{"compound": "HfPtZn", "space_group": "Cmcm, no. 63", "method": "DFT-r2SCAN", "shear modulus [GPa]": 59.8, "Young's modulus [GPa]": 161, "Poisson ratio": 0.34, "density [g/cm³]": 14.3, "hydrostatic bulk modulus [GPa]": 172, "universal anisotropy index": 0.76}
{"compound": "inverse perovskite Yb₃SnO", "system": "(111) surface, terminated by a half layer of O, with Yb₃Sn beneath", "method": "DFT-r2SCAN", "outer atoms move out from slab middle (O) [Å]": -0.39}
{"compound": "Sc₃Au₂Sn", "space_group": "Cmmm, no. 65", "method": "DFT-r2SCAN", "wavelength (dip in reflectance) [nm]": 550, "reflectance (dip in reflectance) [%]": 42}
{"compound": "Zr₃Cu₂Al₇", "space_group": "R-3m, no. 166", "method": "DFT-r2SCAN", "mean interband ε2 from 800 to 2500 nm": 40}
{"compound": "pyrite-type ruthenium disulfide", "space_group": "Pa-3, no. 205", "method": "DFT-r2SCAN", "volume [Å³ per atom]": 15, "measured": "volume 14.72 Å³/atom (diffraction)"}
{"compound": "Ru₄Al₃Si", "space_group": "R-3m, no. 166", "method": "DFT-r2SCAN", "states at the Fermi level per eV per atom of its element (Ru 4d)": 1.09, "states at the Fermi level per eV per atom of its element (Al 3p)": 0.13, "states at the Fermi level per eV per atom of its element (Si 3p)": 0.12}
{"compound": "WMoRhPt", "space_group": "Pmmm, no. 47", "method": "DFT-r2SCAN", "elastic constant (C44) [GPa]": 196, "elastic constant (C55) [GPa]": 198, "elastic constant (C66) [GPa]": 287}
{"compound": "monoclinic zirconia", "system": "N_O-Si_Zr", "method": "DFT-HSE06", "remark": "the host may rearrange around N_O–Si_Zr(+7); N_O–Si_Zr(+7) may not be converged", "binding energy (positive if they attract) (Fermi level at the host's own trapped hole's level) [eV]": 2.07}
{"compound": "La₄MgIr", "space_group": "F-43m, no. 216", "system": "neutral V_Mg defect, Mg-rich chemical potentials", "method": "DFT-r2SCAN", "unrelaxed formation energy [eV]": 1.47, "change of net moment [μB]": 0.0}
{"compound": "MgSc₂TaS₆", "space_group": "P-1, no. 2", "method": "r2SCAN+rVV10", "density [g/cm³]": 4.00, "energy above competing phases [meV/atom]": 35, "cohesive energy [eV/atom]": 5.48, "states at Fermi level [per eV per atom]": 0.08}
{"compound": "Tl₆PaCl₁₂", "space_group": "R-3, no. 148", "method": "r2SCAN+rVV10", "mean Bader basin volume (Tl) [Å³]": 31.3, "mean Bader basin volume (Pa) [Å³]": 17.7, "mean Bader basin volume (Cl) [Å³]": 32.7}
{"compound": "BaSr₂Y₂Cu₂PtO₁₀", "space_group": "Cm, no. 8", "method": "r2SCAN+U, with HSE06's ε∞", "static permittivity": 17}
{"compound": "BaEu2ZnO5", "space_group": "Pnma", "method": "DFT-r2SCAN", "rms displacement along one axis at 298 K (Ba) [Å]": 0.095, "rms displacement along one axis at 298 K (Eu) [Å]": 0.066, "rms displacement along one axis at 298 K (Zn) [Å]": 0.076, "rms displacement along one axis at 298 K (O) [Å]": 0.095}
{"compound": "ordered Zn₀.₂₅Hg₀.₇₅S", "space_group": "Amm2, no. 38", "system": "with the lattice vectors of ZnHg₃Se₄", "method": "Stillinger-Weber (force field)", "lowest optical phonon at the zone centre (negative if imaginary) [cm⁻¹]": 40.53}
{"compound": "Sr₄AgGa₃", "space_group": "Pmm2, no. 25", "method": "DFT-r2SCAN", "field gradient Vzz (Ag) [×10²¹ V/m²]": -9.79, "field gradient's asymmetry (Ag)": 0.40}
{"compound": "ordered Cs₁.₅Rb₀.₅S", "space_group": "P-4m2, no. 115", "method": "DFT-PBEsol", "elastic constant C13 [GPa]": 9.89, "elastic constant C33 [GPa]": 28.40, "elastic constant C44 [GPa]": 5.14, "Poisson's ratio (Hill average)": 0.321, "longitudinal speed of sound in a polycrystal [km/s]": 2.608, "transverse speed of sound in a polycrystal [km/s]": 1.340}
{"compound": "RhPtGa4", "space_group": "I41/amd", "method": "DFT-r2SCAN", "plasma frequency [eV]": 6.78, "rms Fermi velocity [×10⁵ m/s]": 8.59, "resistivity times mean free path [×10⁻¹⁶ Ω m²]": 9.71, "lowest plasma frequency [eV]": 6.77, "highest plasma frequency [eV]": 6.81, "resistivity times mean free path along best axis [×10⁻¹⁶ Ω m²]": 9.57}
{"compound": "Ni₄B₃/SiGe(100)", "method": "DFT-r2SCAN", "interface energy [J/m²]": 0.62}
{"compound": "Pt₃In₀.₂₅Mn₀.₇₅", "space_group": "Pm-3m, no. 221", "system": "random alloy", "method": "DFT-r2SCAN", "volume [Å³ per atom]": 15}
{"compound": "Ca2HfTiO6", "space_group": "P4/mbm", "method": "DFT-HSE06", "energy relative to the I4/m order [meV/atom]": 5.185}
{"compound": "ordered ScTe₀.₅Se₀.₅", "space_group": "R3m, no. 160", "method": "DFT-r2SCAN", "volume [Å³ per atom]": 23}
{"compound": "Zr₄IrCu", "space_group": "P4/mmm, no. 123", "method": "DFT-r2SCAN", "electrons per atom (filled shells, Zr 4d)": 3.1, "band centre from the Fermi level (filled shells, Zr 4d) [eV]": -1.80, "electrons per atom (filled shells, Ir 5d)": 8.0, "band centre from the Fermi level (filled shells, Ir 5d) [eV]": -3.32, "electrons per atom (filled shells, Cu 3d)": 9.7, "band centre from the Fermi level (filled shells, Cu 3d) [eV]": -3.32}
{"compound": "Pt₂CuZn₆", "space_group": "C2/m, no. 12", "method": "DFT-r2SCAN", "mean Bader basin volume (Pt) [Å³]": 19.9, "mean Bader basin volume (Cu) [Å³]": 11.7, "mean Bader basin volume (Zn) [Å³]": 12.0}
{"compound": "Zr3Ti2Zn3", "space_group": "Immm", "method": "DFT-r2SCAN", "resistivity times mean free path along worst axis [×10⁻¹⁶ Ω m²]": 67.7, "spin polarisation of current [%]": 7}